crystal  symmetry  system  method  remark  result  measured
Ag2PtPd  P4/mmm  -  PBEsol+DMFT  -  electronic heat capacity coefficient γ 4.696 mJ/(mol K²)  -
Rh₂OS₂  Pbcn, no. 60  -  PET-MAD, harmonic, on a structure that the potential relaxed and DFT didn't  -  ratio of the lowest phonon gap's upper edge to its lower (1 if there is no gap) by a learned potential 1.21; zero-point energy by a learned potential 56.6 meV per atom; vibrational entropy at 298 K by a learned potential 100.5 J/(mol K)  -
HfTaFe₂  P4/mmm, no. 123  -  r²SCAN  -  energy above hull 118 meV/atom; cohesive energy 5.99 eV/atom; states at Fermi level 0.56 per eV per atom; unenhanced Sommerfeld coefficient 5.28 mJ/(mol K²); density 13.17 g/cm³; formation energy with spin-orbit coupling -0.093 eV/atom  -
Sr3Ir4Zn2  C2/m  -  r²SCAN  -  energy above hull 1 meV/atom; cohesive energy 4.47 eV/atom; states at Fermi level 0.65 per eV per atom; unenhanced Sommerfeld coefficient 13.86 mJ/(mol K²); density 9.52 g/cm³; formation energy with spin-orbit coupling -0.372 eV/atom  -
Sc₄RhIn  P4/mmm, no. 123  -  PBEsol+DMFT  -  electronic heat capacity coefficient γ 28.548 mJ/(mol K²)  -
RhZn₂Al₆  P6̄2m, no. 189  -  PBEsol+DMFT  -  electronic heat capacity coefficient γ 6.111 mJ/(mol K²)  -
K₂TlBi  Pbcm, no. 57  -  r2SCAN+rVV10  -  energy above hull 0.0 meV/atom; cohesive energy 2.09 eV/atom; states at Fermi level 0.32 per eV per atom; unenhanced Sommerfeld coefficient 3.00 mJ/(mol K²); density 5.44 g/cm³; formation energy with spin-orbit coupling -0.432 eV/atom  -
calcite-type AlBO₃  -  -  r2SCAN, harmonic, at constant volume  -  harmonic heat capacity at 298 K by r2SCAN 69.0 J/(mol K)  -
YCo₂Ge₂  I4/mmm, no. 139  -  r²SCAN  -  energy above hull 0.0 meV/atom; cohesive energy 4.82 eV/atom; states at Fermi level 0.48 per eV per atom; unenhanced Sommerfeld coefficient 5.70 mJ/(mol K²); density 7.40 g/cm³  -
BaSr₃Cu₂Co₂O₁₂  Cmm2, no. 35  -  r2SCAN+U  -  energy above hull 130 meV/atom; states at Fermi level 0.47 per eV per atom; unenhanced Sommerfeld coefficient 22.2 mJ/(mol K²); density 6.01 g/cm³  -
SrCuSF  P4/nmm  -  PBEsol  -  lowest optical phonon at the zone centre (negative if imaginary) 76.70 cm⁻¹; mean linear thermal expansion coefficient at 300 K 20.58 10⁻⁶/K; mean Grüneisen parameter at 300 K 1.995; heat capacity at constant pressure at 300 K 95.92 J/(mol K); entropy at 298.15 K 129.52 J/(mol K)  -
ZrPdGe  P6₃mc, no. 186  -  PBEsol+DMFT  -  electronic heat capacity coefficient γ 2.250 mJ/(mol K²)  -
Nb₄AuC₃  P6₃/mmc, no. 194  -  r²SCAN  -  energy above hull 35 meV/atom; cohesive energy 7.07 eV/atom; states at Fermi level 0.48 per eV per atom; unenhanced Sommerfeld coefficient 9.04 mJ/(mol K²); density 9.56 g/cm³; formation energy with spin-orbit coupling -0.575 eV/atom  -
Sr₈IrAg₂  C2/m, no. 12  -  r2SCAN+rVV10  -  energy above hull 72 meV/atom; cohesive energy 2.79 eV/atom; states at Fermi level 0.57 per eV per atom; unenhanced Sommerfeld coefficient 14.6 mJ/(mol K²); density 3.87 g/cm³; formation energy with spin-orbit coupling -0.092 eV/atom  -
Mg₂AuN  R3̄m, no. 166  -  r²SCAN  -  energy above hull 97 meV/atom; cohesive energy 3.57 eV/atom; states at Fermi level 0.17 per eV per atom; unenhanced Sommerfeld coefficient 1.60 mJ/(mol K²); density 7.46 g/cm³; formation energy with spin-orbit coupling -0.650 eV/atom  -
NbPdTe₂  P2₁/c, no. 14  -  r2SCAN+rVV10  -  energy above hull 26 meV/atom; cohesive energy 4.54 eV/atom; states at Fermi level 0.35 per eV per atom; unenhanced Sommerfeld coefficient 3.32 mJ/(mol K²); density 7.69 g/cm³; formation energy with spin-orbit coupling -0.481 eV/atom  -
PdAg  Pmmn, no. 59  -  PBEsol  -  lowest optical phonon at the zone centre (negative if imaginary) 75.00 cm⁻¹; mean linear thermal expansion coefficient at 300 K 12.66 10⁻⁶/K; mean Grüneisen parameter at 300 K 2.291; heat capacity at constant pressure at 300 K 50.12 J/(mol K); entropy at 298.15 K 75.62 J/(mol K)  -
Hf₂ZrS₆  C2/m, no. 12  -  r2SCAN+rVV10  -  isochoric heat capacity (50 K) 48.6 J/(mol K); isochoric heat capacity (100 K) 110.7 J/(mol K); isochoric heat capacity (200 K) 180.0 J/(mol K); isochoric heat capacity (298 K) 202.5 J/(mol K); isochoric heat capacity (600 K) 218.7 J/(mol K); isochoric heat capacity (1000 K) 222.3 J/(mol K)  -
Ni₅₆Ir₂₈P₁₆ metallic glass (at.%)  -  -  r²SCAN  a learned potential made the glass  vibrational entropy at 300 K 3.82 k_B per atom; zero-point energy 35.9 meV/atom  -
monoclinic Lu₂O₃  C2/m, no. 12  -  harmonic phonons in HSE06 (as a correction to r2SCAN's)  -  vibrational entropy at 298 K by HSE06 116.0 J/(mol K); harmonic heat capacity at 298 K by HSE06 101.0 J/(mol K); ratio of the lowest phonon gap's upper edge to its lower (1 if there is no gap) by HSE06 1; highest phonon at Γ without the LO shift by HSE06 638 cm⁻¹; most imaginary phonon (negative, or 0 if there is none) by HSE06 0 cm⁻¹; lowest optical phonon at Γ (negative if imaginary) by HSE06 66 cm⁻¹  Lu2O3 (Ia-3): standard entropy 26 cal/(mol K), heat capacity 101.8 J/(mol K) (298.15 K), highest zone-centre phonon 612 cm⁻¹ (Raman)
Fe₃CoMn₂  C2/m, no. 12  -0.8% biaxial strain parallel to (001)  PBEsol+DMFT  -  electronic heat capacity coefficient γ 46.164 mJ/(mol K²)  -
TiCoRuAl  F4̄3m, no. 216  -  r2SCAN, quasi-harmonic to first order, at constant pressure, with the electrons' part, if any  -  heat capacity at constant pressure at 300 K by r2SCAN 88.8 J/(mol K)  -
RbLi(NH₂)₂  Pnma, no. 62  -  r2SCAN+rVV10  -  vibrational entropy (50 K) 14.4 J/(mol K); vibrational entropy (100 K) 41.6 J/(mol K); vibrational entropy (200 K) 93.6 J/(mol K); vibrational entropy (298 K) 136.8 J/(mol K); vibrational entropy (600 K) 230.4 J/(mol K); vibrational entropy (1000 K) 308.8 J/(mol K)  -
RhIrO₄  I4₁md, no. 109  -  r²SCAN  -  energy above hull 6 meV/atom; cohesive energy 4.96 eV/atom; states at Fermi level 0.54 per eV per atom; unenhanced Sommerfeld coefficient 7.62 mJ/(mol K²); density 9.47 g/cm³; formation energy with spin-orbit coupling -0.995 eV/atom  -
AgCu₂Al  P6̄m2, no. 187  -  PET-OMAD-S (machine-learned potential)  -  lowest optical phonon at the zone centre (negative if imaginary) 76.30 cm⁻¹; mean linear thermal expansion coefficient at 300 K 17.10 10⁻⁶/K; thermal expansion coefficient across the c axis at 300 K 15.46 10⁻⁶/K; thermal expansion coefficient along the c axis at 300 K 20.37 10⁻⁶/K; mean Grüneisen parameter at 300 K 2.206; heat capacity at constant pressure at 300 K 96.84 J/(mol K)  -
Ru₂CuAg  Pmmm, no. 47  -  PBEsol  -  mean linear thermal expansion coefficient at 300 K 10.46 10⁻⁶/K; mean Grüneisen parameter at 300 K 2.176; heat capacity at constant pressure at 300 K 100.24 J/(mol K); entropy at 298.15 K 139.80 J/(mol K)  -
Ba₂MgZrS₅  Cmc2₁, no. 36  -  r2SCAN+rVV10  -  isochoric heat capacity (50 K) 61.2 J/(mol K); isochoric heat capacity (100 K) 130.5 J/(mol K); isochoric heat capacity (200 K) 189.0 J/(mol K); isochoric heat capacity (298 K) 207.0 J/(mol K); isochoric heat capacity (600 K) 219.6 J/(mol K); isochoric heat capacity (1000 K) 223.2 J/(mol K)  -
Ba₃GeO  Pnma, no. 62  -  r2SCAN+rVV10  -  isochoric heat capacity (50 K) 64.0 J/(mol K); isochoric heat capacity (100 K) 97.0 J/(mol K); isochoric heat capacity (200 K) 115.5 J/(mol K); isochoric heat capacity (298 K) 120.5 J/(mol K); isochoric heat capacity (600 K) 123.5 J/(mol K); isochoric heat capacity (1000 K) 124.5 J/(mol K)  -
Y₂NiAl₂  Immm, no. 71  -  r²SCAN  -  energy above hull 103 meV/atom; cohesive energy 4.47 eV/atom; states at Fermi level 0.81 per eV per atom; unenhanced Sommerfeld coefficient 9.60 mJ/(mol K²); density 4.62 g/cm³  -
D019 Ti₃Sn  P6₃/mmc, no. 194  +1% biaxial strain parallel to (0001)  PBEsol+DMFT  -  electronic heat capacity coefficient γ 15.936 mJ/(mol K²)  -
CmPt2Sn  P63/mmc  -  r²SCAN  -  energy above hull 8 meV/atom; cohesive energy 5.56 eV/atom; states at Fermi level 0.45 per eV per atom; unenhanced Sommerfeld coefficient 1.26 ×10⁻⁴ k_B/K per atom; density 15.04 g/cm³; net moment 0.00 μB per formula unit  -
RuPtCuAl₃  Amm2, no. 38  -  PBEsol+DMFT  -  electronic heat capacity coefficient γ 8.184 mJ/(mol K²)  -